Calculated properties

optB86b-vdW predicts that CaBi₂ [No. 63] has a lattice parameter along the a axis of 4.735 angstrom, a unit-cell parameter b of 17.000 angstrom and a unit-cell parameter c of 4.536 angstrom. In experiments on it, a = 4.697, b = 17.069, c = 4.613 Å (diffraction, on the paper's own axes).

HSE06 hybrid DFT predicts that Sn₂GeTe₃ [No. 156] has a calculated band gap E_g of 0.53 eV.

r2SCAN meta-GGA predicts that the O 1s core level of Sc3TiO6 [P-1] (reference: IrO2, in space group 136) has an initial-state term of the binding energy shift ΔE_B of -0.14 eV.

r²SCAN with HSE06 band edges gives a silicon dopant on a gallium site (SiGa) in ZnGa₂S₄ [No. 111] (at the chemical potential limit most favorable to the defect) (remark: further charges may be stable) a formation energy (charge +1, Fermi level at VBM) of -1.32 eV and a formation energy (charge -1, Fermi level at VBM) of 4.99 eV.